Simulation summary

Q: What does DFT (r2SCAN) give for ErPdGe in Imm2?
A: The volume is 19 Å³/atom.

Q: What does DFT-PBEsol give for SnGe3Si3 in Cm?
A: The calculated gap between filled and empty levels is 0.000 eV.

Task: estimate the HSE06+D3 result for chalcopyrite silver selenogallate.
Answer: volume 24 Å³/atom
Measurements on it find a volume of 24.26 Å³/atom (diffraction).

Q: What does HSE06+SOC give for electrons in LiCaGaF6 in P-31c?
A: The Seebeck coefficient at 300 K (doping 1e+18 per cm³) is -427 μV/K, the Seebeck coefficient at 300 K (doping 1e+19 per cm³) is -233 μV/K and the Seebeck coefficient at 300 K (doping 1e+20 per cm³) is -77 μV/K.

Task: estimate the DFT-PBEsol result for K6Ag2IBr3 in No. 5.
Answer: lowest optical phonon at the zone centre (negative if imaginary) 29.79 cm⁻¹, mean electronic relative permittivity 3.489 and long-wavelength refractive index (mean over directions) 1.868

Task: estimate the r²SCAN+rVV10 result for the cubic C(100)/hexagonal ZnO(11-20) interface, fit 4.
Answer: shortest distance across 1.24 Å

Task: estimate the DFT (r2SCAN) result for Na2(BF4)F in No. 141.
Answer: energy above hull 43 meV/atom, cohesive energy 4.67 eV/atom and density 2.38 g/cm³

Q: What does DFT (r2SCAN) give for V2Cr4C3P3 in No. 15?
A: The mean Bader charge (V) is 1.43 e, the mean Bader charge (Cr) is 1.18 e, the mean Bader charge (C) is -1.58 e and the mean Bader charge (P) is -0.94 e.

Task: estimate the DFT (r2SCAN) result for a random substitutional alloy of RhAl0.733In0.267 in No. 221.
Answer: mixing energy 55.9 meV/atom, interaction parameter 0.572 eV per shared site, density 9.01 g/cm³ and volume above Vegard's law 0.8 %

Task: estimate the DFT (r2SCAN) result for Li2Cu3(SeO3)2(SeO4)2 in C2/c.
Answer: rms displacement at 298 K (Se, a) 0.093 Å, rms displacement at 298 K (Se, b) 0.093 Å, rms displacement at 298 K (Se, c) 0.102 Å, rms displacement at 298 K (O, a) 0.111 Å, rms displacement at 298 K (O, b) 0.110 Å and rms displacement at 298 K (O, c) 0.129 Å

Q: What does DFT (r2SCAN) give for pyrochlore indium digermanate?
A: The highest polar longitudinal frequency is 743 cm-1.

Task: estimate the HSE06+SOC result for trisilver phosphate in No. 121.
Answer: undoped carriers of each sign (900 K) 5e+15 per cm³

Task: estimate the hybrid DFT (HSE06) result for NiHfW3O12 in Pna21.
Answer: calculated least direct gap 5.15 eV, density 5.33 g/cm³ and energy above competing phases -3 meV/atom

Task: estimate the r²SCAN+rVV10 shifted to the HSE06 gap result for BaAs2Se4 in No. 9.
Answer: refractive index at long wavelengths 2.94, electronic permittivity 8.65, refractive index at 589 nm 3.75, birefringence at long wavelengths 0.122, birefringence at 589 nm 0.531 and onset of direct absorption at 1 per μm 2.07 eV

Task: estimate the DFT (r2SCAN) result for Hf2Ti2CN3 in Cmmm.
Answer: density 9.661 g/cm³, mean distance to the nearest neighbour 2.181 Å, lattice constant a 6.293 Å, lattice constant b 8.813 Å, lattice constant c 3.141 Å and mean distance from the Ti site to its 6 nearest neighbours 2.217 Å

Task: estimate the GW (G0W0 from r²SCAN) result for Rb3NbSeTe3 in R3m (+2.4% biaxial strain in the (0001) plane, other dimensions held).
Answer: calculated band gap 2.7 eV